Laboratory data

Nb3Au (Pm-3n, Z = 2, diffraction) by measurement -> cell volume 141.8 Å³
CsCdBr3 (P63mc, Z = 2, 293 K, diffraction) by measurement -> cell volume 348.7 Å³
Ca2YAsW2O12 (I41/a, 72 atoms per cell, 293 K, diffraction) by measurement -> cell volume 893.4 Å³
CsEuBr3 (Pnma, Z = 4, 299 K, diffraction) by measurement -> cell volume 806.5 Å³
MnO2 (P42/mnm, Z = 2) by measurement -> cell volume 55.58 Å³
AmO (NaCl type, Fm-3m, 8 atoms per cell, 298 K) by measurement -> cell volume 128.8 Å³
GdH6Se2NO11 (P212121, 84 atoms per cell, 293 K, diffraction) by measurement -> cell volume 920.1 Å³
Ca5V3O12F (P-1, Z = 2, diffraction) by measurement -> cell volume 570.5 Å³
Ni2MnIn (L2_1, Fm-3m, 16 atoms per cell, X-ray diffraction) by measurement -> cell volume 223.8 Å³
TbFe6Ge6 (Cmcm, 52 atoms per cell, diffraction) by measurement -> cell volume 737.7 Å³
CoSn2H12O6F6 (P-1, 27 atoms per cell, diffraction) by measurement -> cell volume 308.8 Å³
Fe2O3 (epsilon, orthorhombic, Pna21, 40 atoms per cell, Pna2_1 setting, powder XRD) by measurement -> cell volume 423.7 Å³
C2H6ON7 (P21/c, 64 atoms per cell, 293 K, diffraction) by measurement -> cell volume 585.8 Å³
AlCl3(H2O)6 (chloraluminite, R-3c, hexagonal axes, 132 atoms per cell) by measurement -> cell volume 1444 Å³
YOF (R-3m, hexagonal axes, Z = 6, powder X-ray diffraction) by measurement -> cell volume 235.9 Å³
SrGeTeO6 (P312, 9 atoms per cell, diffraction) by measurement -> cell volume 120.1 Å³
BiFeO3 (rhombohedral R3c, R3c, hexagonal axes, 30 atoms per cell, powder, XRD Rietveld) by measurement -> cell volume 374.1 Å³
Mg2Pb (Fm-3m, 12 atoms per cell, 300 K) by measurement -> cell volume 322.8 Å³
NaCoO2 (O3 three-layer trigonal, R-3m, hexagonal axes, Z = 3, single crystal, hexagonal setting, single-crystal diffraction) by measurement -> cell volume 112.8 Å³
ThOS (PbFCl type, P4/nmm, Z = 2) by measurement -> cell volume 105.9 Å³
C12H13F3N2O5 (P1, Z = 1, 293 K, diffraction) by measurement -> cell volume 342.7 Å³
Yb2S3 (hexagonal, R-3c, hexagonal axes, Z = 6) by measurement -> cell volume 729 Å³
Ba2CaCu2O6 (I4/mmm, 22 atoms per cell) by measurement -> cell volume 326.1 Å³
RbGdS2 (R-3m, hexagonal axes, Z = 3, 293 K, diffraction) by measurement -> cell volume 332.6 Å³
Fe2Mo (P63/mmc, Z = 4, powder) by measurement -> cell volume 150.8 Å³
Ca3SbN (Pm-3m, 5 atoms per cell, diffraction) by measurement -> cell volume 114.4 Å³
NiAl2O4 (spinel, Fd-3m, 56 atoms per cell) by measurement -> cell volume 521.3 Å³
Yb2Co17 (hexagonal, P63/mmc, 38 atoms per cell) by measurement -> cell volume 479.2 Å³
VO2 (tetragonal VO2(R), P42/mnm, 6 atoms per cell, above the 68 C transition) by measurement -> cell volume 59.23 Å³
Ca10Mg2Sb9 (P42/mnm, Z = 4, diffraction) by measurement -> cell volume 2426 Å³
C9H18N4O6 (P1, 37 atoms per cell, 293 K, diffraction) by measurement -> cell volume 324.4 Å³
Na2CrO4 (Cmcm, Z = 4, diffraction) by measurement -> cell volume 387.5 Å³